DFT results

- Pt2CuAl (space group Pmmm, orthorhombic): GGA-PBEsol near-Fermi-level density of states (DOS, window half-width ≈ 0.2 eV) 0.241 states/eV per atom, average band velocity magnitude at EF 8.393 10⁵ m/s, Hill shear modulus 83.90 GPa, Hill-averaged Young's modulus 223.4 GPa, ΔE relative to P4/mmm 22.83 meV/atom, VRH Poisson's ratio 0.331
- Ti2NbSi2 (space group P4/mbm, tetragonal), +1.5% uniaxial strain along [110]: HSE12s+SOC near-Fermi-level density of states (DOS, window half-width ≈ 0.2 eV) 0.355 states/eV per atom, energy relative to the unstrained structure 3.043 meV/atom, uniaxial stress σ (positive in tension) 4.375 GPa
- Cu7Si (space group Fm-3m, cubic), -1% uniaxial strain along [110]: r2SCAN+rVV10 near-Fermi-level density of states (DOS, window half-width ≈ 0.2 eV) 0.255 states/eV per atom, energy relative to the unstrained structure 0.680 meV/atom, uniaxial stress σ (positive in tension) -1.999 GPa
- TiZrTa2Ge2 (space group I4mm, tetragonal): HSE near-Fermi-level density of states (DOS, window half-width ≈ 0.2 eV) 0.370 states/eV per atom
- TiPt6Pd (space group P4/mmm, tetragonal), +2% biaxial strain in the (001) plane: HSE near-Fermi-level density of states (DOS, window half-width ≈ 0.2 eV) 0.704 states/eV per atom, avg. in-plane stress (+ = tension) 4.378 GPa
- PrRh2Si2 (space group I4/mmm, tetragonal): r²SCAN near-Fermi-level density of states (DOS, window half-width ≈ 0.2 eV) 0.568 states/eV per atom, spin polarization ratio near the Fermi energy 28.21 %, largest on-site spin moment 2.006 μ_B; vs observed: ordered moment = 2.99 μB (polycrystal, for Pr, neutron diffraction)
- Sc2FeAl4Ga2 (space group I4/mmm), on the lattice of Sc2FeAl4Si2: LDA near-Fermi-level density of states (DOS, window half-width ≈ 0.2 eV) 0.477 states/eV per atom
- FeGa2Te4 (space group P-42m, tetragonal), -1.2% uniaxial strain along [001]: TM (remark: not the ground state) near-Fermi-level density of states (DOS, window half-width ≈ 0.2 eV) 0.124 states/eV per atom, spin polarization ratio near the Fermi energy 13.73 %, largest on-site spin moment 3.200 μ_B